* tetragonal Sc2Rh5PdB2 (space group P4/mmm, No. 123): DFT-r2SCAN cell volume per atom 13.8 A^3/atom
* rock-salt lead selenide: DFT-r2SCAN cell volume per atom 29.4 A^3/atom [experiment: volume = 28.71 Å³/atom (diffraction)]